B$_2$GeMo$_3$Sc$_2$ in No. 121, element: Ge by a learned potential, harmonic, on a structure that the potential relaxed and DFT didn't → upper-to-lower edge frequency ratio of the lowest phonon band gap (machine-learning potential, 1 if no gap) 1.05, ZPE (MLIP) 55.5 meV/atom, harmonic lattice entropy at 298 K from ML force field phonons 172.0 J/(mol K), germanium phonon band centre from a machine-learned interatomic potential 204 cm-1, one-dimensional root-mean-square displacement of germanium at 298 K (MLIP) 0.062 Å
LiCu₂BP₂O₁₀H₂ in C2/c by DFT-r2SCAN → constant-volume heat capacity at 50 K 36 J/(mol K), constant-volume heat capacity at 100 K 101 J/(mol K), constant-volume heat capacity at 200 K 202 J/(mol K), constant-volume heat capacity at 298 K 270 J/(mol K), constant-volume heat capacity at 600 K 369 J/(mol K), constant-volume heat capacity at 1000 K 409 J/(mol K)
Y6CuS4 in Cmcm by DFT-r2SCAN → E$_{hull}$ 0.0 meV/atom, atomization energy per atom 5.39 eV/atom, density of states at the Fermi level 0.50 per eV per atom, bare linear specific-heat coefficient γ$_b$ 13.1 mJ/(mol K²), density ρ 4.81 g/cc
CaIn$_2$O$_4$ in No. 63 by DFT-r2SCAN → constant-volume heat capacity at 50 K 21.0 J/(mol K), constant-volume heat capacity at 100 K 60.2 J/(mol K), constant-volume heat capacity at 200 K 116.2 J/(mol K), constant-volume heat capacity at 298 K 142.1 J/(mol K), constant-volume heat capacity at 600 K 165.2 J/(mol K), constant-volume heat capacity at 1000 K 170.8 J/(mol K)
Ag$_5$Al$_5$Sr$_2$ in No. 47 by r2SCAN, harmonic → first phonon band gap edge ratio from r2SCAN (upper/lower, 1 when there is no gap) 1.05, zero-point vibrational energy (ZPVE) from the r2SCAN meta-GGA 27.8 meV/atom, vib. entropy (298 K, r2SCAN) 442 J/(mol K)
ordered YIn$_{0.5}$Al$_{0.5}$ in No. 123 by DFT-r2SCAN → E$_{hull}$ 85 meV/atom, atomization energy per atom 4.06 eV/atom, density of states at the Fermi level 0.38 per eV per atom, bare linear specific-heat coefficient γ$_b$ 1.80 mJ/(mol K²), density ρ 5.31 g/cc
Y2WN4 in Pnma by first-order quasi-harmonic phonons in HSE06 (with r2SCAN's k-mesh correction) → α$_L$ (directional avg., 300 K, HSE06) 6.1 ppm/°C, HSE06 average coefficient of linear thermal expansion between 300 and 1000 K 7.1 ppm/°C, HSE06 Grüneisen parameter γ at 300 K 1.18, (∂P/∂T)_V at 300 K (HSE06) 2.38 MPa/K, HSE06 bulk modulus (Reuss average) at 300 K 128.7 GPa, constant-pressure heat capacity C$_p$ at 300 K (HSE06) 131.6 J/(mol K)
CoS in No. 87 by PBEsol+DMFT → coefficient of the T-linear term in the electronic heat capacity 5.530 mJ/(mol K²)
ordered W$_{0.5}$Mo$_{0.5}$O$_2$ in No. 2 by DFT-r2SCAN → E$_{hull}$ 0.0 meV/atom, atomization energy per atom 6.28 eV/atom, density of states at the Fermi level 0.18 per eV per atom, bare linear specific-heat coefficient γ$_b$ 1.26 mJ/(mol K²), density ρ 8.59 g/cc, SOC-corrected formation energy -2.109 eV/atom
ClO$_4$Sr$_2$V in No. 57 by DFT-r2SCAN → 50 K vibrational entropy 18.4 J/(mol K), 100 K vibrational entropy 62.4 J/(mol K), 200 K vibrational entropy 141.6 J/(mol K), 298 K vibrational entropy 201.6 J/(mol K), 600 K vibrational entropy 323.2 J/(mol K), 1000 K vibrational entropy 420.8 J/(mol K)
Cu$_5$Rh$_6$Sb in No. 65 by DFT-r2SCAN → E$_{hull}$ 80 meV/atom, atomization energy per atom 4.58 eV/atom, density of states at the Fermi level 1.04 per eV per atom, bare linear specific-heat coefficient γ$_b$ 29.5 mJ/(mol K²), density ρ 10.94 g/cc, SOC-corrected formation energy -0.024 eV/atom
Co$_3$Nb$_2$Si Laves phase by r2SCAN, harmonic → first phonon band gap edge ratio from r2SCAN (upper/lower, 1 when there is no gap) 1.13, zero-point vibrational energy (ZPVE) from the r2SCAN meta-GGA 39.7 meV/atom, vib. entropy (298 K, r2SCAN) 168.0 J/(mol K)
SrCaPd2Ga2 in P-3m1 by DFT-r2SCAN → E$_{hull}$ 48 meV/atom, atomization energy per atom 3.66 eV/atom, density of states at the Fermi level 0.60 per eV per atom, bare linear specific-heat coefficient γ$_b$ 8.40 mJ/(mol K²), density ρ 5.83 g/cc
GaN$_4$TaZn$_2$ in No. 31 by DFT-r2SCAN → constant-volume heat capacity at 50 K 25.6 J/(mol K), constant-volume heat capacity at 100 K 66.4 J/(mol K), constant-volume heat capacity at 200 K 116.8 J/(mol K), constant-volume heat capacity at 298 K 148.0 J/(mol K), constant-volume heat capacity at 600 K 183.2 J/(mol K), constant-volume heat capacity at 1000 K 192.8 J/(mol K)
BaPdRhSn$_2$ in No. 129 by DFT-r2SCAN → E$_{hull}$ 2 meV/atom, atomization energy per atom 4.33 eV/atom, density of states at the Fermi level 0.45 per eV per atom, bare linear specific-heat coefficient γ$_b$ 5.25 mJ/(mol K²), density ρ 8.12 g/cc, SOC-corrected formation energy -0.703 eV/atom
As$_4$Co$_3$Mn in No. 10 by DFT-r2SCAN → E$_{hull}$ 62 meV/atom, atomization energy per atom 3.83 eV/atom, density of states at the Fermi level 0.40 per eV per atom, bare linear specific-heat coefficient γ$_b$ 7.52 mJ/(mol K²), density ρ 7.56 g/cc
Ca$_4$PtRh in No. 15 by DFT-r2SCAN → E$_{hull}$ 0.0 meV/atom, atomization energy per atom 3.83 eV/atom, density of states at the Fermi level 0.45 per eV per atom, bare linear specific-heat coefficient γ$_b$ 6.36 mJ/(mol K²), density ρ 4.72 g/cc, SOC-corrected formation energy -0.571 eV/atom
Au$_2$GdIn$_3$PtY$_2$ in No. 38 by DFT-r2SCAN → E$_{hull}$ 0.0 meV/atom, atomization energy per atom 4.50 eV/atom, density of states at the Fermi level 0.41 per eV per atom, bare linear specific-heat coefficient γ$_b$ 8.73 mJ/(mol K²), density ρ 10.38 g/cc, SOC-corrected formation energy -0.964 eV/atom
Fe$_4$Ge$_6$La in No. 121 by DFT-r2SCAN → E$_{hull}$ 120 meV/atom, atomization energy per atom 4.29 eV/atom, density of states at the Fermi level 0.11 per eV per atom, bare linear specific-heat coefficient γ$_b$ 3.0 mJ/(mol K²), density ρ 7.49 g/cc
LaNbO$_3$ in No. 28 by PET-MAD, harmonic, on a structure that the potential relaxed and DFT didn't → upper-to-lower edge frequency ratio of the lowest phonon band gap (machine-learning potential, 1 if no gap) 1.01, ZPE (MLIP) 59.7 meV/atom, harmonic lattice entropy at 298 K from ML force field phonons 102.0 J/(mol K)
Ni2Si in Pnma by r2SCAN, harmonic, at constant volume → harmonic heat capacity C$_V$ at 298 K (r2SCAN) 66.0 J/(mol K); vs measured: heat capacity 72.57 J/(mol K) (298.15 K)
AlTi in No. 194 by DFT-r2SCAN → 298.15 K entropy 53.24 J/(mol K); vs measured: AlTi (P4/mmm): standard entropy 52.3 J/(mol K) (298 K)
AlCuNiTi in No. 164 by PBEsol+DMFT → coefficient of the T-linear term in the electronic heat capacity 6.324 mJ/(mol K²)
PbS$_2$Ta in No. 194 by DFT-r2SCAN → E$_{hull}$ 0.0 meV/atom, atomization energy per atom 5.18 eV/atom, density of states at the Fermi level 0.30 per eV per atom, bare linear specific-heat coefficient γ$_b$ 2.88 mJ/(mol K²), density ρ 8.56 g/cc, SOC-corrected formation energy -0.996 eV/atom; vs measured: Sommerfeld coefficient 6.08 mJ/(mol K²) (on a single crystal)
AsV in No. 63 by DFT-r2SCAN → E$_{hull}$ 0.0 meV/atom, atomization energy per atom 4.43 eV/atom, density of states at the Fermi level 0.29 per eV per atom, bare linear specific-heat coefficient γ$_b$ 1.38 mJ/(mol K²), density ρ 6.39 g/cc; vs measured: AsV (Pnma): density 6.28 g/cm³
AlBiNb$_6$ in No. 200 by PBEsol+DMFT → coefficient of the T-linear term in the electronic heat capacity 35.944 mJ/(mol K²)
AlBaNaS$_3$ in No. 62 by DFT-r2SCAN → constant-volume heat capacity at 50 K 43.2 J/(mol K), constant-volume heat capacity at 100 K 85.8 J/(mol K), constant-volume heat capacity at 200 K 122.4 J/(mol K), constant-volume heat capacity at 298 K 135.0 J/(mol K), constant-volume heat capacity at 600 K 145.8 J/(mol K), constant-volume heat capacity at 1000 K 148.2 J/(mol K)
Ba$_3$Pt$_2$Sb$_3$ in No. 63 by r2SCAN+rVV10 → E$_{hull}$ 61 meV/atom, atomization energy per atom 4.47 eV/atom, density of states at the Fermi level 0.40 per eV per atom, bare linear specific-heat coefficient γ$_b$ 7.60 mJ/(mol K²), density ρ 8.08 g/cc, SOC-corrected formation energy -1.038 eV/atom
Ba$_2$P$_3$Pd$_6$ in No. 189 by DFT-r2SCAN → E$_{hull}$ 80 meV/atom, atomization energy per atom 4.29 eV/atom, density of states at the Fermi level 0.25 per eV per atom, bare linear specific-heat coefficient γ$_b$ 6.5 mJ/(mol K²), density ρ 7.68 g/cc
Ba$_2$LaMnSe$_5$ in No. 36 by r2SCAN+rVV10 → constant-volume heat capacity at 50 K 108.9 J/(mol K), constant-volume heat capacity at 100 K 177.3 J/(mol K), constant-volume heat capacity at 200 K 210.6 J/(mol K), constant-volume heat capacity at 298 K 217.8 J/(mol K), constant-volume heat capacity at 600 K 223.2 J/(mol K), constant-volume heat capacity at 1000 K 224.1 J/(mol K)
Cr$_3$Fe in No. 65 by DFT-r2SCAN → E$_{hull}$ 175 meV/atom, atomization energy per atom 3.61 eV/atom, density of states at the Fermi level 0.28 per eV per atom, bare linear specific-heat coefficient γ$_b$ 2.68 mJ/(mol K²), density ρ 6.80 g/cc
CoZn$_6$ in No. 65 by DFT-r2SCAN → E$_{hull}$ 53 meV/atom, atomization energy per atom 1.95 eV/atom, density of states at the Fermi level 0.29 per eV per atom, bare linear specific-heat coefficient γ$_b$ 4.83 mJ/(mol K²), density ρ 7.57 g/cc